Formula & Space group & System & measured & Theory & Remark & Static relative permittivity \\
\hline
Ba$_3$Sn$_2$S$_7$ (barium tin sulfide) & P2$_1$/c, no. 14 & - & - & r2SCAN and r2SCAN+rVV10 & - & 12.3 \\
LiZnPO4 & I-4 & +0.5% uniaxial strain along [100] & - & DFT (PBEsol) & - & 5.9 \\
lithium sodium tetraborate & Fdd2, no. 43 & - & - & DFT (r2SCAN) & - & 6.0 \\
HgC$_4$N$_3$H$_5$Cl$_2$ & P2$_1$/m, no. 11 & - & - & r2SCAN and r2SCAN+rVV10 & - & 7.0 \\
Li$_2$ZnTi$_3$O$_8$ (lithium zinc titanium oxide) & P2$_1$3, no. 198 & - & Li2ZnTi3O8 (alloy, P4332): static permittivity = 26.8 (Hakki-Coleman microwave resonator) & DFT (r2SCAN) & - & 29.2 \\
ThCl4 & I41/amd & - & - & r2SCAN and r2SCAN+rVV10 & - & 9.5 \\
BaBiNbO6 & P-31c & - & - & DFT (r2SCAN) & - & 18.4 \\
Ba2La2NiTe2O12 & R-3 & - & - & r2SCAN+U and HSE06 & - & 16.5 \\
Cr$_2$MgO$_{16}$P$_4$Sb$_2$ & P-1, no. 2 & - & - & r2SCAN+U and HSE06 & - & 12.1 \\
ordered Mg$_{0.4}$Zn$_{0.2}$Cd$_{0.4}$O & Imm2, no. 44 & - & - & DFT (PBEsol) & doubtful & 9.3 \\
Sr2MnO3F & P4/nmm & - & - & r2SCAN+U and HSE06 & - & 15.8 \\
ThZr$_2$O$_6$ (thorium zirconium oxide) & C2/m, no. 12 & - & - & DFT (r2SCAN) & - & 18.1 \\
B$_2$Ba$_2$O$_6$Sr & R-3m, no. 166 & - & - & DFT (PBEsol) & - & 12.2 \\
Cl$_2$Cr$_3$F$_6$K$_2$ & P2$_1$/c, no. 14 & - & - & r2SCAN+U and HSE06 & - & 8.6 \\
LuBiO$_4$ (lutetium bismuth oxide) & C2/c, no. 15 & - & - & DFT (PBEsol) & doubtful & 24.5 \\
ordered Al$_{1.5}$Ga$_{0.5}$S$_2$Te & Cm, no. 8 & - & - & DFT (PBEsol) & - & 8.8 \\
Mg$_3$MoP$_4$ (magnesium molybdenum phosphide) & Pmn2$_1$, no. 31 & - & - & DFT (PBEsol) & doubtful & 20.1 \\
La$_6$UO$_{12}$ (lanthanum uranium oxide) & R-3, no. 148 & - & - & DFT (r2SCAN) & - & 17.5 \\
Bi2ZrO5 & Cmc21 & - & - & DFT (r2SCAN) & - & 26.6 \\
Ba$_4$PtTi$_2$O$_{10}$ (barium platinum titanium oxide) & Cmce, no. 64 & - & - & DFT (r2SCAN) & - & 25.1 \\
ordered CuAl$_{0.5}$Ga$_{0.5}$S$_{0.5}$Se$_{1.5}$ & P1, no. 1 & - & - & DFT (PBEsol) & doubtful & 11.6 \\
intermetallic Ta$_2$Ru$_3$Sn$_2$ & R3m, no. 160 & - & - & DFT (r2SCAN) & - & 49.2 \\
MnAlW$_2$O$_8$ (manganese aluminum tungsten oxide) & Pc, no. 7 & - & - & r2SCAN+U and HSE06 & - & 18.5 \\
GeInS$_3$ & C2/m, no. 12 & - & - & r2SCAN and r2SCAN+rVV10 & - & 12.7 \\
CuPt-ordered InAs$_{0.5}$P$_{0.5}$ & - & - & - & r2SCAN and r2SCAN+rVV10 & - & 14.0 \\